Simulation summary

[r2SCAN+rVV10] MgIn3As3Te (No. 160): mean atomic volume = 29.4 Å^3/atom
[r²SCAN] Y5Si2Bi (I4/mcm): mean atomic volume = 26.4 Å^3/atom
[HSE] B19 TiAu (No. 51), -1% equibiaxial strain in (100): mean atomic volume = 16.7 Å^3/atom [measured: unstrained TiAu (Pm-3m): volume 17.23 Å³/atom (diffraction)]
[r²SCAN] ErRh3Si2 (P6/mmm): mean atomic volume = 15.7 Å^3/atom
[LAK] Fe2NiPb (P4/mmm): mean atomic volume = 15.6 Å^3/atom
[r²SCAN] Ag6SnF12 (No. 148): mean atomic volume = 15.1 Å^3/atom
[HSE] Sr2NiAg (No. 194): mean atomic volume = 33.6 Å^3/atom
[r²SCAN] cubic perovskite CsYbF3: mean atomic volume = 19.4 Å^3/atom
[r²SCAN] Y7Co6Al7 (P4/mbm): mean atomic volume = 18.6 Å^3/atom
[HSE] CoWAs2 (No. 194): mean atomic volume = 14.6 Å^3/atom
[r²SCAN] Ti2Co2Rh2ZnAl (No. 115): mean atomic volume = 13.2 Å^3/atom
[r²SCAN] La3Ir2Zn3 (No. 63): mean atomic volume = 22.7 Å^3/atom